[HISS] Sc4AsTeSe3 (P1), P1 order: computed band gap Eg = 0.00 eV
[MS-B86bl] ScSF (P4/nmm): computed band gap Eg = 1.13 eV
[HSE06] ε-Ag2V4O11 (C2/m): computed band gap Eg = 2.20 eV [experiment: Ag2V4O11 (C2/m): band gap 2.0 eV (nanostructure, diffuse reflectance)]
[r²SCAN+rVV10] KCdAs (P4/nmm): computed band gap Eg = 0.65 eV
[r²SCAN] Rh3Pt2Cu (C2/m): computed band gap Eg = 0.00 eV
[WC] CsCu2P (I41/amd), at 2 GPa: computed band gap Eg = 0.64 eV
[HSE06] SrInPuBr6 (P-31c): computed band gap Eg = 2.67 eV
[PBEsol] YZn2Ga2 (P4/nmm): computed band gap Eg = 0.00 eV
[GW (G0W0@r²SCAN)] Mg3Ni5O8 (R-3m): computed band gap Eg = 4.19 eV
[HSE06] Ge2SeTe (Cm): computed band gap Eg = 0.78 eV
[HSE06] RaFeCl4 (I4122): computed band gap Eg = 3.65 eV
[HSE06] Eu3GaO6 (Cmc21): computed band gap Eg = 3.21 eV
[HSE06] CaICl2 (P-1): computed band gap Eg = 2.03 eV
[HSE06] Rb2HgMnBr6 (C2/m): computed band gap Eg = 1.59 eV
[HSE06] NiPdIrO6 (P-31c): computed band gap Eg = 0.88 eV
[WC] NbRuAl2 (P4/mmm): computed band gap Eg = 0.00 eV
[HSE06] MgY2Se4 (Aem2): computed band gap Eg = 2.99 eV
[PBEsol] δ-TiN: computed band gap Eg = 0.00 eV [experiment: band gap 0 eV (rock-salt (B1), a metal, no gap)]
[HSE06] C5H10Br2O2 (P21/c): computed band gap Eg = 6.22 eV
[PBEsol] ScBiO4 (P2/c): computed band gap Eg = 1.06 eV
[HSE06] Mg3MoO6 (R-3): computed band gap Eg = 3.84 eV
[HSE06] Cr2Th3N6 (I4/mmm): computed band gap Eg = 0.00 eV
[HSE06] C8H10O4 (P21/c): computed band gap Eg = 2.87 eV
[r²SCAN] Rb2Li2SnO4 (C2/m): computed band gap Eg = 3.34 eV
[HSE06] AgZnTe2 (I-42d), +3% uniaxial strain along [110]: computed band gap Eg = 0.00 eV
[HSE06] CuTi2S4 (R-3m): computed band gap Eg = 0.00 eV [experiment: CuTi2S4 (spinel, Fd-3m): band gap 0 eV (metallic, no gap)]
[HSE06] BiHfSe (C2/m): computed band gap Eg = 0.00 eV
[HSE06] MgAlVO4 (Imma): computed band gap Eg = 3.00 eV
[HSE06] low-temperature monoclinic BaBiO3 (P21/c): computed band gap Eg = 0.70 eV
[r²SCANh] Mn5PdS8 (C2/m): computed band gap Eg = 0.00 eV
[HSE06] PdSe1−xSx (x = 0.25) (P42/m), substitutionally disordered alloy: computed band gap Eg = 0.36 eV
[HSE06] Ca2MoO4F (C2/m): computed band gap Eg = 2.75 eV